* NbWMo4 in Cmm2: r²SCAN lattice constant a 3.174 Å, lattice constant b 4.500 Å, lattice constant c 13.47 Å, density 11.40 g/cm³, mean distance to the nearest neighbour 2.721 Å
* HfZrO4 in Pc, Al on Zr's site, an ordered alloy: HSE net spin moment (charge 0) 1 μB, net spin moment (charge -1) 0 μB
* tetrataenite (NiFe): GGA-PBEsol lattice constant a 2.474 Å, lattice constant c 3.524 Å [measured: a = 2.533, c = 3.582 Å (diffraction)]
* monoclinic In2GaAlSb3P in Cm: HSE computed band gap 0.50 eV
* triclinic In3Ga5P2As6 in P1, neutral copper in an interstitial position (Cu_i), 32-atom cell, from the pure elements: mBEEF (remark: doubtful: it includes the strain energy of another functional's geometry) formation energy 1.82 eV
* orthorhombic barium bismuth chloride Ba4BiCl5 in Immm: N12 (remark: doubtful) mean electronic relative permittivity 4.309, long-wavelength refractive index (mean over directions) 2.076
* HfPdCu in I4mm: HSE density of states within about 0.2 eV of the Fermi level 0.300 states/eV per atom, mean Fermi velocity 6.257 10⁵ m/s
* Mg2SeS in P-4m2: r²SCAN hydrostatic bulk modulus 54.5 GPa
* orthorhombic Ag-Zn-Ga compound Ag2ZnGa2 in Cmc21: r²SCAN interband ε2 (3 eV) 11, interband ε2 (5 eV) 3.3
* hexagonal strontium platinum phosphide SrPt2P in P6222: r²SCAN mean interband ε2 from 800 to 2500 nm 22
* orthorhombic lanthanum tantalum oxide LaTaO4 in Pbca: HSEsol computed band gap 4.05 eV
* rhombohedral Rb2BrI in R-3m: BEEF-vdW volume 49.1 Å³/atom
* rhombohedral ZnGa4As4S in R3m: r²SCAN shear modulus 45.1 GPa, Young's modulus 112 GPa, Poisson ratio 0.24, density 5.06 g/cm³, hydrostatic bulk modulus 72.6 GPa, universal anisotropy index 0.50
* NiAs-type BaO in P63/mmc: GGA-PBEsol bulk modulus 77 GPa [measured: BaO (Fm-3m): bulk modulus = 68.5 GPa]
* rhombohedral Eu6SeO12 in R-3: r²SCAN electrons per atom (filled shells, Eu 5d) 1.1, band centre from the valence band top (filled shells, Eu 5d) -3.12 eV, electrons per atom (filled shells, Eu 4f) 6.2, band centre from the valence band top (filled shells, Eu 4f) -0.96 eV, electrons per atom (filled shells, Se 4p) 1.5, band centre from the valence band top (filled shells, Se 4p) -6.63 eV
* chalcopyrite MgSiAs2 in I-42d, +3% biaxial strain in the (001) plane: B3PW91 computed smallest direct gap 2.037 eV, energy relative to the unstrained cell 9.459 meV/atom, mean in-plane stress, positive in tension 2.111 GPa [measured: unstrained MgSiAs2 (I-42d): optical gap = 1.83 eV (at an unstated temperature)]